Calculated properties

Formula & Space group & System & Method & Result & expt. \\
\hline
Pt$_2$VGa & P4/mmm, no. 123 & - & r2SCAN & electric field gradient V$_{zz}$ at V -0.77 ×10²¹ V/m²; V quadrupolar asymmetry parameter η$_Q$ 0.00; size of the V NMR quadrupolar coupling C$_Q$ 0.972 MHz; highest pure quadrupole resonance frequency of vanadium 0.208 MHz; electric field gradient V$_{zz}$ at Ga -3.03 ×10²¹ V/m²; Ga quadrupolar asymmetry parameter η$_Q$ 0.00 & - \\
Ge5Te2S8 & I-4 & - & r²SCAN, harmonic & r2SCAN-calculated lowest optical vibrational frequency at Γ (minus sign for imaginary modes) 43 cm⁻¹; r2SCAN frequency of the highest-lying Γ phonon before the LO-TO correction 399 cm⁻¹; lowest cell-doubling phonon frequency (r2SCAN, negative if imaginary) 29 cm⁻¹; frequency of the leading phonon instability in r²SCAN (negative, 0 if no mode is unstable) 0 cm⁻¹; ω$_{max}$ (r2SCAN) 408 cm⁻¹; mean vibrational frequency from the r²SCAN functional 208 cm⁻¹ & - \\
A7 P & R$\bar{3}$m, no. 166 & +1% uniaxial strain along [1-100], other dimensions held & N12 & computed electronic band gap 0.0 eV & unstrained P (black phosphorus (orthorhombic), Cmce): band gap 0.33 eV (4.4 K, scanning tunneling spectroscopy) \\
Y$_2$Au$_6$In & C2/m, no. 12 & - & r2SCAN & CIELAB lightness L* 80; a* (CIELAB colour) 1; b* (CIELAB color) 7; chroma C* 7 & - \\